crystal  space group  system  measured  functional  remark  mean atomic volume [Å³ per atom]
AgYSrS3  C2/m, no. 12  -  -  DFT (r2SCAN)  -  23
Y5CoHg4  P4/mmm  -  -  DFT-PBEsol  -  23
TaNi  Pmma  -  -  DFT-PBEsol  -  14
AuLuTe2  R-3m, no. 166  -  -  DFT-PBEsol  -  34
RhNaF6  R-3, no. 148  -  -  DFT (r2SCAN)  doubtful: the cell may not be fully relaxed  14
Ga2Mg3Se6  R3, no. 146  -  -  r2SCANh  -  26
Bi2Pb3Te2Se4  R-3m, no. 166  -  -  HSE06+D3  -  29
CrNbB4  Immm, no. 71  -  -  DFT (r2SCAN)  -  9
TaCuS2  R3m, no. 160  -  -  DFT (r2SCAN)  -  16
GaCoTi2  F-43m, no. 216  -  -  SevenNet-l3i5 (machine-learned potential)  -  14
InZr2N MAX phase  -  +1% isotropic strain within the (11-20) plane  -  PET-OMAD-S (machine-learned potential)  -  17
K3RbAg2Bi2  Pm  -  -  DFT-PBEsol  -  36
Rb2P2S6  Immm, no. 71  -  -  r2SCAN+rVV10  -  27
SnCo8  I4/mmm, no. 139  -  -  DFT-PBEsol  -  11
GaZn2LaGe  Imm2, no. 44  -  -  DFT (r2SCAN)  -  20
WZn3O5  P1, no. 1  -  -  DFT (r2SCAN)  -  12
ordered Zn0.25Hg0.75Te  P-43m, no. 215  -  -  DFT (r2SCAN)  -  34
MoBa3Se6  C2/m, no. 12  -  -  DFT-PBEsol  -  29
AgTl3F6  C2/m, no. 12  -  -  DFT (r2SCAN)  -  18
AlZn2Au3  Cmmm, no. 65  -  -  DFT (r2SCAN)  -  16
pyrite-type platinum pernitride  -  -  -  DFT-PBEsol  -  9
YAsO4  Cmcm  -  YAsO4 (I41/amd): volume 12.40 Å³/atom (diffraction)  DFT (r2SCAN)  -  14
nickel(II) oxide (NiO)  R-3m, no. 166  uniaxial strain ∥ [1-100]: -0.75%  unstrained NiO (Fm-3m): volume 9.11 Å³/atom (diffraction)  DFT-PBEsol  -  9
AlMo8  I4/mmm  -  -  hybrid DFT (HSE06)  -  15
CdCa2PSb  Cmc2_1, no. 36  uniaxial strain ∥ [100]: -0.5%  -  DFT-PBEsol  -  26
Ca3Cd4In2  C2/m  -  -  DFT (r2SCAN)  -  26
Bi4In2SrBa2  C2/m, no. 12  -  -  r2SCAN+rVV10  -  36
V3BiO6  P6_3/mcm, no. 193  -  -  r2SCAN+U+rVV10  -  12
Al2Ti6C  P-62m, no. 189  -  -  GAM  -  15
Ga4In7Ba3  C2/m, no. 12  -  -  DFT (r2SCAN)  -  27
Fr5CuO2Te  P4/mmm  -  -  optPBE-vdW  -  41
potassium chlorate(VII) (KClO4)  F-43m, no. 216  -  volume 17.37 Å³/atom (diffraction)  hybrid DFT (HSE06)  -  18